First-principles data

orthorhombic TlGd2CuS4 in Cmcm
functional: r2SCAN
shortest Cu–S bond length: 2.32 Å
shortest Gd–S bond length: 2.73 Å
shortest Tl–S bond length: 3.16 Å

Pt2SiGe3 in P3m1
functional: LDA
E_f: -0.06 eV per atom

trigonal Zr3TeS5 in P31m
functional: PET-OMAD-S+D3(BJ) (machine-learned potential)
average volume per atom: 21.9 Å3/atom

Sr2BeZrS5 in Cmc21
functional: r2SCAN
energy above the hull (EAH): 40 meV per atom
cohesion energy: 5.04 eV per atom
ρ: 3.62 g/cc

ZnScGaO4 in R3m
functional: r2SCAN
principal EFG component Vzz at the Zn site: -0.27 ×10²¹ V/m²
ηQ(Zn): 0.00
absolute value of the nuclear quadrupole coupling constant of zinc: 0.808 MHz
highest zero-field quadrupole resonance frequency of the Zn nuclei: 0.242 MHz
principal EFG component Vzz at the Sc site: 4.36 ×10²¹ V/m²
ηQ(Sc): 0.00

monoclinic LiGa(NH2)4 in P21/c
functional: r²SCAN+rVV10
electron band mass: 0.47 m_e

orthorhombic Mn5Si in Amm2
functional: r2SCAN
remark: metallic, and in good metals electrons carry most of the heat
ratio of bulk modulus to shear modulus: 1.37
compressional wave velocity: 5.40 km s⁻¹
transverse sound velocity: 3.29 km s⁻¹
average acoustic velocity: 3.63 km s⁻¹
Debye characteristic temperature: 457 K
minimum lattice thermal conductivity: 1.2 W m-1 K-1

monoclinic BiI2Cl in C2/m
functional: HSE06
calculated monolayer bandgap Eg: 3.34 eV

tetragonal La2NiGa8 in P4/mmm
functional: r2SCAN
occupation n_4s per Ga atom: 1.2
barycentre of the filled part of the Ga 4s band referenced to the Fermi energy: -5.99 eV
occupation n_4p per Ga atom: 1.9
barycentre of the filled part of the Ga 4p band referenced to the Fermi energy: -3.20 eV

NdScO3 in Pnma
functional: r²SCAN+D4
average volume per atom: 12.9 Å3/atom
expt.: volume = 12.91 Å³/atom (diffraction)

monoclinic Ra4Cu2O4IBr in P2/m
functional: r²SCAN+rVV10
average Bader charge of Ra: 1.56 e
average Bader charge of Cu: 0.40 e
average Bader charge of O: -1.36 e
average Bader charge of I: -0.77 e
average Bader charge of Br: -0.83 e

Ta3Zn3N in Fd-3m
functional: r2SCAN
reflectance at 450 nm: 45 %
reflectance at 550 nm: 47 %
reflectance at 633 nm: 48 %
reflectance at 650 nm: 49 %

monoclinic Na3ScRh2O6 in C2/m
functional: r²SCAN + spin-orbit coupling
SOC-induced valence-band spin splitting: 0.00 meV
valence-band spin-splitting coefficient α: 0.00 eV Å
spin splitting of the conduction band: 0.00 meV
conduction-band spin-splitting coefficient α: 0.00 eV Å

tetragonal InCrSbO6 in P42nm, at T = 600 K
functional: r²SCAN+U
phononic part of the thermal conductivity for heat flow along the crystallographic a axis: 6.2 W m-1 K-1
lattice thermal conductivity along [010]: 6.2 W m-1 K-1
lattice part of the thermal conductivity along c: 6.2 W m-1 K-1

Mg2Y3Ag in P4/mmm, neutral Mg vacancy, 24-atom cell
functional: r2SCAN
largest displacement of a host atom: 0.091 Å

Mn2Zn in Cmcm
functional: r2SCAN
worst-axis ρ0λ: 24.8 ×10⁻¹⁶ Ω m²